Calculated properties

According to r²SCAN+D3(BJ), As4SeS3Cl4 (space group Cm) has a theoretical density of 3.451 g cm⁻³, an avg. NN distance rNN of 2.361 Å, a unit cell dimension a of 12.08 Å, a unit-cell parameter b of 7.478 Å, a cell length c of 8.890 Å and a β (conventional cell) of 132.3 degrees.

At the DFT (r2SCAN) level, Ti2Ni4GaAl (space group P-3m1) shows an imaginary dielectric function ε2 (interband only) at 3 eV of 21 and an imaginary dielectric function ε2 (interband only) at 5 eV of 6.3.

According to r²SCAN+D3(BJ), a Hg2ZnTe3(100) slab (space group I-4m2) (11.2 Å film) has a surface energy σ of 0.32 J/m2.

According to DFT (r2SCAN), Zr4Ni2N (space group Fd-3m) has a shortest Zr–N distance of 2.27 Å and a shortest Zr–Ni distance of 2.70 Å.

According to r²SCAN+rVV10, CaHfSb2 (space group R-3m) has an average QTAIM atomic volume of Ca of 14.6 Å^3, an average QTAIM atomic volume of Hf of 16.2 Å^3 and an average QTAIM atomic volume of Sb of 39.8 Å^3.

According to PET-MAD-S 1.6 (machine-learned potential), TiRh2Al5 (space group Cm) (+0.8% uniaxial strain along [001]) has a cell volume per atom of 15.0 Å3/atom.

According to DFT (r2SCAN), scandium(III) tellurite (Sc2(TeO3)3) (space group P2_1/c) has a Fröhlich coupling constant α for electrons of 6.89 and a mean LO phonon frequency ωLO of 56 meV.

According to DFT (r2SCAN), ZrTa5Nb6 (space group Immm) has a ρλ figure of merit along the worst transport axis of 7.25 ×10⁻¹⁶ Ω m².

At the DFT (r2SCAN) level, CaRu2BSi2 (space group P4/mmm) shows a cell volume per atom of 15.0 Å3/atom.

At the r²SCAN+rVV10 level, NbSI (space group F-43m) shows a Bader partial charge averaged over Nb sites of 1.45 e, a Bader partial charge averaged over S sites of -0.95 e and a Bader partial charge averaged over I sites of -0.50 e.

According to r²SCAN+rVV10, CaSb2F12 (space group P-1) has an EFG tensor eigenvalue Vzz for Ca of -1.18 ×10²¹ V/m², an EFG asymmetry parameter η at the Ca site of 0.75, a Ca quadrupolar coupling constant CQ (absolute value) of 1.16 MHz, a highest ν_NQR(Ca) of 0.235 MHz, an EFG tensor eigenvalue Vzz for Sb of 4.11 ×10²¹ V/m² and an EFG asymmetry parameter η at the Sb site of 0.23.

At the r²SCAN+rVV10 level, cubic TiC(100) on hexagonal CuI(10-10) shows a shortest nearest-neighbour distance across the interface of 1.92 Å and a dipole potential step across the interface of -0.48 eV.

At the r²SCAN+rVV10 with HSE06 band edges level, Mn_{Sn} in Zn2SnSe4 (space group I-4) (in the growth that favours it most) shows an E_f(q = +2, EF = E_VBM) of 1.61 eV, an E_f(q = 0, EF = E_VBM) of 1.35 eV, an E_f(q = -1, EF = E_VBM) of 2.13 eV and an E_f(q = -2, EF = E_VBM) of 3.37 eV.

At the hybrid DFT (HSE06) level, Ca2MoO5 (space group I4mm) shows a calculated bandgap of 4.79 eV.

At the DFT (r2SCAN) level, Hf2NbIn (space group P4/mmm) shows an EFG tensor eigenvalue Vzz for Hf of 2.42 ×10²¹ V/m², an EFG asymmetry parameter η at the Hf site of 0.00, a Hf quadrupolar coupling constant CQ (absolute value) of 197 MHz, a highest ν_NQR(Hf) of 42.3 MHz, an EFG tensor eigenvalue Vzz for Nb of 11.3 ×10²¹ V/m² and an EFG asymmetry parameter η at the Nb site of 0.00.

At the r²SCAN + SOC level, C12H9ClN4Pt (space group C2/c) shows a spin splitting ΔEVB of 0.00 meV, a VB spin-splitting coefficient α of 0.00 eV Å, a SOC-induced conduction-band spin splitting of 0.00 meV and a conduction-band spin-splitting coefficient α of 0.00 eV Å.

At the SOGGA level, Nb3Ga2 (space group P4/mbm) shows an average DOS within approximately ±0.2 eV of the Fermi level of 0.410 states/eV per atom.

According to a dielectric-dependent hybrid + SOC, the interface of LaxY1−xScO3 (x = 0.5) with KTaO3 (substrate: KTaO3(001)) has a VBO (first layer − the second layer) of 0.0389 eV, a calculated band gap Eg of the first layer of 6.32 eV and a calculated band gap Eg of the second layer of 3.77 eV.

At the DFT (r2SCAN) level, Hf2PS (space group R3m) shows a ratio of absorption cross-section to particle volume for a small sphere suspended in water at wavelengths of 400 to 700 nm of 24 μm²/μm³ and a ratio of absorption cross-section to particle volume for a small sphere suspended in water at wavelengths of 700 to 1350 nm of 5.1 μm²/μm³.

At the DFT (r2SCAN) level, Fe8Co (space group I4/mmm) shows a local magnetic moment on Co of 1.91 μB.

According to MS2, aluminium nitride (AlN) (space group P4_2/mnm) has a calculated lowest direct bandgap of 4.232 eV. Experiment gives AlN (F-43m) a smallest direct gap of 5.93 eV (film, spectroscopic ellipsometry).

According to DFT (r2SCAN), V3Pd12Al (space group P4/mmm) has a shortest V–Pd distance of 2.72 Å and a shortest Pd–Al distance of 2.74 Å.

At the DFT (r2SCAN) level, MgPd7Si2 (space group I4/mmm) shows an imaginary dielectric function ε2 (interband only) at 0.5 eV of 109, an imaginary dielectric function ε2 (interband only) at 0.75 eV of 53, an imaginary dielectric function ε2 (interband only) at 1 eV of 37, an imaginary dielectric function ε2 (interband only) at 1.25 eV of 27, an imaginary dielectric function ε2 (interband only) at 1.5 eV of 28 and an imaginary dielectric function ε2 (interband only) at 2 eV of 21.

According to DFT (r2SCAN), RaGaSiH (space group P3m1) has a one-dimensional root-mean-square displacement of radium at 0 K of 3.5 pm and a one-dimensional root-mean-square displacement of radium at 300 K of 9.7 pm.

According to DFT (r2SCAN), Gd2Pd2In (space group P4/mbm) has a formation energy per atom of -0.87 eV/atom.

According to r²SCAN+rVV10, Ba2Rh (space group P6_3mc) has an average QTAIM atomic volume of Ba of 41.1 Å^3 and an average QTAIM atomic volume of Rh of 40.8 Å^3.

According to HSEsol, Nb3N (space group Pnma) has an average DOS within approximately ±0.4 eV of the Fermi level of 0.325 states/eV per atom.

At the DFT (r2SCAN) level, Y5ZnS4 (space group I4/m) shows a shortest Y–S distance of 2.77 Å and a shortest Y–Zn distance of 2.80 Å.

At the r²SCAN with HSE06 band edges level, N_{O} in Y4Ti3GeO14 (space group R-3m) (site 18h at 0.14 0.86 0.69) shows a full width at half maximum of the emission band at 300 K for electron capture at charge 0 of 0.70 eV.

At the r²SCAN-L level, Ag_{Ni} (site 1 of 2) in Hf2TiPd2Ni2Sb4 (space group P1) (1 in 6) (remark: doubtful: it includes the strain energy of another functional's geometry) shows a ΔE_sub of 1.54 eV.

According to PET-OMAD-S (machine-learned potential), V_{S}^0 (next to 3 Cd and 1 Zn) in Cd4Zn2S3Te3 (space group P1) (24-atom cell, from the pure elements) has an E_f of 2.88 eV.

According to DFT-PBEsol, InAlS3 (space group R3c) (-1.5% uniaxial strain along [0001]) has a softest optical mode frequency at q = 0 (negative if unstable) of 86.29 cm⁻¹, an average κL at 300 K of 4.187 W/(m K), an in-plane (⊥ c) lattice thermal conductivity at 300 K of 3.824 W/(m K), a c-axis lattice thermal conductivity at 300 K of 4.914 W/(m K) and an orientation-averaged phonon thermal conductivity at 300 K for isotopically pure material of 4.196 W/(m K).